DFT results

IrMg₂Pt [Fm3̄m, no. 225] | r2SCAN meta-GGA | modulus of rigidity 76.8 GPa | elastic modulus 197 GPa | Poisson's ratio 0.28 | density 12.1 g cm⁻³ | inverse volume compressibility 150 GPa | universal anisotropy 0.67
CoGeMn₂ [F4̄3m, no. 216], -1.5% uniaxial strain along [001] | DFT (PBEsol) | minimum optical phonon frequency ω_min at the Γ point (imaginary modes negative) 217.5 cm⁻¹
SrH4O2Cl2 [C2/m] | HSEsol (remark: doubtful: it relaxed to a cell whose proportions differ from the given one's by over 8%) | calculated E_gap 6.83 eV
BBe₂BrO₃ [R3̄c, no. 167] | r2SCAN meta-GGA | formation energy from the elements -2.50 eV/atom
InNiSb [F-43m] | PBEsol+DMFT | largest local d moment surviving at long times in the paramagnet 0.056 Bohr magnetons | maximum instantaneous local moment of a d shell 0.953 Bohr magnetons | m*/m_band 1.166
1T-PtS2 [P-3m1], +3.38% shear strain between [1-100] and [0001] | HSE06+D3 | minimum optical phonon frequency ω_min at the Γ point (imaginary modes negative) 325.4 cm⁻¹
BaIr2Zn [R3m] | r2SCAN meta-GGA | C11 244 GPa | C12 111 GPa | C13 21.3 GPa | C33 119 GPa | C44 10.4 GPa | C14 5.5 GPa
Ag₄In₄La₃ [Immm, no. 71] | r2SCAN meta-GGA | La-5d N(EF) per eV per La atom 1.32 | La-4f N(EF) per eV per La atom 0.11 | Ag-4d N(EF) per eV per Ag atom 0.055 | In-5s N(EF) per eV per In atom 0.033 | In-5p N(EF) per eV per In atom 0.42
AlAs₃In₃Sb [R3m, no. 160] | r²SCAN+D3(BJ)-ATM | effective mass of electrons 0.03 m0
Os [P63/mmc] | PBE0 | C33 954 GPa | C44 306 GPa | C66 306 GPa [expt.: C33 = 819.9 GPa (single crystal, 300 K), C44 = 259.2 GPa (single crystal, 300 K), C66 = 268 GPa (single crystal)]
C₁₆H₁₀Br₁₂ [P1̄, no. 2] | r²SCAN+rVV10 | calculated smallest direct gap 2.63 eV
AsBeNaO₄ [I4̄, no. 82] | r²SCAN shifted to the HSE06 gap | real part of the refractive index at 589 nm with the electric field perpendicular to c 1.63 | nc(589 nm) 1.62